DFT results

formula, symmetry, system, theory, remark, result, lab value
K2ZnCoF6, Fm-3m, -, r2SCAN+U, -, theoretical min. direct gap 3.98 eV, -
Cs2BiF6, Fm-3m, -, DFT-PBEsol, "doubtful: the average over energy may be far from the value at the Fermi level itself, and can even change the other way", DOS within ~0.2 eV of E_F 0.538 states/eV per atom, -
copper oxyselenite (Cu2O(SeO3)), P2_13, -, r2SCAN+rVV10, -, mass density 5.15 g/cm³; atomization energy per atom 4.01 eV atom⁻¹, -
LaNi4ZnGa2, R-3m, -, DFT-r2SCAN, -, minimum nickel–zinc bond distance d_min 2.34 Å; minimum nickel–gallium bond distance d_min 2.40 Å; minimum lanthanum–nickel bond distance d_min 3.01 Å, -
SnSi2, Pmna, +2% uniaxial strain along [010], DFT-r2SCAN, -, DOS within ~0.4 eV of E_F 0.122 states/eV per atom; energy relative to the unstrained structure 2.852 meV atom⁻¹; longitudinal stress in uniaxial tension (+) or compression (−) 1.953 GPa, -
In4AlPSb4, R3m, -, SOGGA, -, ΔE_f -0.02 eV atom⁻¹, -
tetragonal diplatinum silicide, -, -, PBEsol + SOC, -, electron-phonon coupling parameter λ_ep 0.27; percentage of the electron-phonon coupling constant λ from the three lowest branches 72 %; critical temperature for superconductivity 0.00 K; anisotropic T_c 0.13 K; electronic specific heat coefficient γ including electron-phonon enhancement 2.4 mJ/(K² mol of formula units); spin-summed density of states at the Fermi energy 0.26 per eV per atom, -
orthorhombic copper germanate, -, -, r2SCAN+rVV10, without LO-TO splitting, maximum zone-center phonon frequency (no LO-TO splitting) 853 1/cm, "highest zone-centre phonon = 890.9 cm⁻¹ (orthorhombic, non-dimerized, single crystal, inelastic neutron scattering)"